crystal & space group & measured & method & spin moment of Mn [μB] \\
\hline
Nowotny chimney-ladder Mn15Si26 & - & - & HSEsol & 2.71 \\
hexagonal Mn5Si3 & P63/mcm & ordered moment 2.3 μB (for Mn, the largest of the sites' moments) & RPBE & 2.85 \\